Computed values

compound  space group  case  theory  remark  result  observed
triclinic MgMnV$_4$O$_{12}$  P1, #1  -  r²SCAN+U  -  VB effective density of states at 300 K 1.9e+20 cm^-3; energy offset ΔE to the next same-spin valence band 0.38 eV; absolute energy difference between the majority- and minority-spin VBMs 1.34 eV  -
Pm-3m TmMg(100) on P-6m2 NbN(10-12)  -  -  r²SCAN+rVV10  -  work of interfacial separation 4.12 J/m2; shortest interatomic distance across the interface 2.19 Å; contact potential difference Φ(TmMg) − Φ(NbN) -0.92 eV  -
trigonal Li$_2$PoBr$_6$  P-31m, #162  -  DFT-HSE06  -  computed 1L band gap 3.81 eV  -
rhombohedral Zr$_3$O  R-3c, #167  -  DFT-HSE06  doubtful: it includes the strain energy of another functional's geometry  formation energy per atom -1.48 eV atom⁻¹  -
orthorhombic Cu$_2$SiSe$_2$S  Cmc2$_1$, #36  -  DFT-r2SCAN  -  elastic stiffness C11 121 GPa; elastic stiffness C12 58.3 GPa; elastic stiffness C13 43.4 GPa; elastic stiffness C22 125 GPa; elastic stiffness C23 44.3 GPa; elastic stiffness C33 154 GPa  -
tetragonal FeCoPt$_2$  I4/mmm, #139  -  DFT-r2SCAN  -  imaginary dielectric function ε$_2$ (interband only) at 3 eV 16; imaginary dielectric function ε$_2$ (interband only) at 5 eV 6.9  -
monoclinic CaLa$_2$RhO$_6$  P2$_1$/c, #14  -  r²SCAN shifted to the HSE06 gap  -  computed excess of the optical onset over the energy gap 0.09 eV; direct optical absorption onset E$_{onset}$ at 10 μm⁻¹ 1.87 eV; direct-transition absorption coefficient α(589 nm) 32 per μm; maximum theoretical PV efficiency for a 0.5-micrometer-thick absorber (direct absorption only) 17.7 %  -
orthorhombic Fr$_4$SeCl$_2$  Cmmm, #65  -  r²SCAN+rVV10  -  net magnetization 0.00 Bohr magnetons per atom  -
tetragonal Sr$_2$CoScPO$_3$  P4/nmm, #129  -  DFT-r2SCAN  -  ω$_p$ 2.48 eV; root-mean-square Fermi velocity 5.79 ×10⁵ m/s; ρ$_0$ × λ 46.5 ×10⁻¹⁶ Ω m²; ħω_p,min 0.05 eV; ħω_p (max) 3.04 eV; ρ × λ (best axis) 31.0 ×10⁻¹⁶ Ω m²  -
orthorhombic MgPtSi  Pnma, #62  $\mathrm{Sn_{Si}}$, sublattice concentration 1/16  DFT-PBEsol  -  substitution energy E$_{sub}$ 0.67 eV  -
melt-quenched amorphous silicon-oxygen (33.3 at.% Si and 66.7 at.% O)  -  holes trapped by the film itself, average over sites  DFT-r2SCAN  the same calculation in HSE06 failed its lab check; a learned potential made the glass; only 1 of 6 sites gave a value  (0/+) defect level above the top of the valence band -0.34 eV  -
monoclinic CuTaO$_3$  C2/m, #12  -  DFT-r2SCAN  -  computed bandgap 1.79 eV  CuTaO3 (R-3c): band gap = 2.23 eV (powder, diffuse reflectance)
trigonal RhNpRuO$_6$  P-31c, #163  -  DFT-r2SCAN  -  volume 11.4 Å3/atom  -
RaSrCl4  P4/mmm  -  r²SCAN+rVV10  -  E_above_hull 31 meV atom⁻¹; atomization energy per atom 4.40 eV atom⁻¹; calculated density 4.02 g/cm^3; ΔE$_f$ with SOC -2.919 eV atom⁻¹  -
tetragonal YPt$_7$Sb$_2$  I4/mmm, #139  -  DFT-r2SCAN  -  formation energy per atom -0.64 eV atom⁻¹  -
orthorhombic Cu$_2$ZnGeSe$_2$S$_2$  Pmn2$_1$, #31  $\mathrm{Li_{Zn}}$, optimal growth conditions for forming the defect  r²SCAN with HSE06 band edges  -  formation energy (E$_F$ = E$_g$/2) 0.05 eV  -
orthorhombic PbLu$_2$Se$_4$  Pnma, #62  -  r²SCAN+rVV10  -  V$_{zz}$ at the Pb nucleus -8.04 ×10²¹ V/m²; EFG asymmetry parameter η at the Pb site 0.41  -
cubic ZrW$_2$O$_8$ (zirconium tungstate)  P2$_1$3, #198  $\mathrm{W_{Zr}}$  r²SCAN with HSE06 band edges  further charges may be stable  number of unpaired spins in charge state +2 0.00; number of unpaired spins in charge state +1 1; number of unpaired spins in charge state 0 2; number of unpaired spins in charge state -1 3  -
Y$_{0.267}$Sc$_{0.733}$S  Fm-3m, #225  disordered solid solution  DFT-r2SCAN  -  alloy mixing energy E$_{mix}$ 18.7 meV atom⁻¹; ΔH$_{mix}$/[x(1 − x)] 0.191 eV per shared site; calculated density 3.95 g/cm^3; volume in excess of the Vegard's law prediction 0.5 %  -
Hf4AuC2Sb  P-6m2  -  DFT-r2SCAN  -  elastic stiffness C11 242 GPa; elastic stiffness C12 117 GPa; elastic stiffness C13 110 GPa; elastic stiffness C33 282 GPa  -
Y3BiSb2  P-3m1  -  r²SCAN+rVV10  metallic, and in good metals electrons carry most of the heat  ratio of bulk to shear moduli (K/G) 1.62; speed of longitudinal sound waves 4.20 km s⁻¹; transverse acoustic velocity 2.44 km s⁻¹; Debye velocity 2.71 km s⁻¹; T$_D$ 260 K; minimum lattice contribution to the thermal conductivity 0.52 W m⁻¹ K⁻¹  -
rhombohedral CePa$_4$N$_5$  R-3m, #166  -  DFT-HSE06  -  computed bandgap 0.00 eV  -
MgAu4  I4/m  -  DFT-r2SCAN  -  volume 17.4 Å3/atom  -
triclinic C$_{18}$H$_{24}$CuN$_2$O$_{16}$S$_2$  P-1, #2  -  r²SCAN+rVV10  -  formation energy per atom -0.59 eV atom⁻¹  -
monoclinic TiPt$_2$S$_4$Te$_2$  C2/m, #12  -  r²SCAN+D3(BJ)  doubtful: the gap is so narrow that the bands may be inverted  conduction-band effective mass 1.26 m0  -
monoclinic C$_8$H$_4$Cu$_3$N$_7$  C2/c, #15  -  r²SCAN + SOC  -  valence-band spin splitting 0.00 meV; VB spin-splitting coefficient α 0.00 eV Å; conduction-band spin splitting Δ$_c$ 0.00 meV; conduction-band spin-splitting constant α 0.00 eV Å  -
Ba2CuZrN3  P-1  -  DFT-r2SCAN  -  calculated density 5.51 g/cm^3; formation energy with respect to competing phases 222 meV atom⁻¹; atomization energy per atom 4.87 eV atom⁻¹  -
orthorhombic Y$_3$ZnSi$_3$  Imm2, #44  -  DFT-r2SCAN  -  elastic stiffness C44 58.8 GPa; elastic stiffness C55 63.4 GPa; elastic stiffness C66 85.0 GPa  -
trigonal TiMo$_3$S$_2$Te$_6$  P3m1, #156  neutral $\mathrm{V_{S}}$ (site 1 of 2), supercell size: 36 atoms  DFT (LDA)  -  density of states N(E) averaged over approximately E$_F$ ± 0.4 eV 0.453 states/eV per atom  -
a-Si$_3$N$_4$ on 4H-SiC  -  -  r²SCAN with hybrid band edges  a learned potential made the glass  valence band offset (VBO, barrier for holes) 0.378 eV  the interface of SiC with Si3N4: valence band offset = 0.6 eV (SiC's edge is the higher, film, 6H-SiC (0001) with graphene interlayer, XPS)
hexagonal PdTa$_4$S$_8$  P6$_3$/mmc, #194  -  DFT-r2SCAN  -  average net Bader charge per Pd atom 0.45 e; average net Bader charge per Ta atom 1.76 e; average net Bader charge per S atom -0.94 e  -
WTi  Cmm2  -  DFT-r2SCAN  -  computed bandgap 0.00 eV  -